Computed values

## Hf$_2$S$_5$Se$_3$Zr$_2$ (space group No. 6), [100]–[010] shear strain: +1.5%
rev-vdW-DF2 results
theoretical smallest direct gap: 0.438 eV

## C$_{10}$H$_{10}$Cl$_4$N$_2$Pt (space group No. 12), at a pressure of 3 GPa
HSE06+D3(BJ) results
theoretical smallest direct gap: 2.173 eV

## B$_2$K$_4$LiNaP$_4$ (space group No. 8)
DD-RSH-CAM results
theoretical smallest direct gap: 3.293 eV
median energy of the optical transitions: 5.893 eV

## Ga7P2As2Sb3 (space group R3m)
PBE0 results
theoretical smallest direct gap: 0.763 eV

## chalcopyrite CuGaS$_2$ (space group No. 122)
B1WC results
theoretical smallest direct gap: 2.003 eV
lab value: band gap 2.4 eV (chalcopyrite, 300 K)

## BCaN$_3$Sr$_2$ (space group No. 123)
r²SCANh results
theoretical smallest direct gap: 1.789 eV

## InO$_7$ScSi$_2$ (space group No. 74), -3% biaxial (001) strain at constant perpendicular cell length
HSE12s results
theoretical smallest direct gap: 5.967 eV

## CuPt-ordered AlInP$_2$ (space group No. 160), +2% uniaxial strain parallel to [0001]
PBEsol0 results
theoretical smallest direct gap: 2.799 eV
lab value: In0.5Al0.5P (zincblende random alloy, F-43m): smallest direct gap 2.6 eV (film, low-temperature optical absorption)

## ZrPtSSe3 (space group Pm), sheet, 3 layers
r²SCAN+D3(BJ)-ATM results
theoretical smallest direct gap: 0.544 eV

## CsO$_2$Tl (space group No. 166), -2.25% biaxial (0001) strain at constant perpendicular cell length
M05 results
theoretical smallest direct gap: 3.795 eV

## Li2InAlS2Se2 (space group C2)
HSE06 results
theoretical smallest direct gap: 3.557 eV

## AlO$_4$V (space group No. 13), at a pressure of 3 GPa
HSE06 results
theoretical smallest direct gap: 2.882 eV

## Zr4Au4AlGa3 (space group P-43m), +2% uniaxial strain along [001]
r2SCAN results
theoretical smallest direct gap: 0.730 eV

## Hf2Zr3Se10 (space group C2/m), sheet, 2 layers
N12-SX results
theoretical smallest direct gap: 1.239 eV

## SSe$_5$Zr$_3$ (space group No. 156), at a pressure of 4 GPa
evGW@r²SCAN results
theoretical smallest direct gap: 1.520 eV

## PtH2Br2 (space group Cmmm)
HSE06+D3(BJ) results
remark: doubtful
theoretical smallest direct gap: 1.125 eV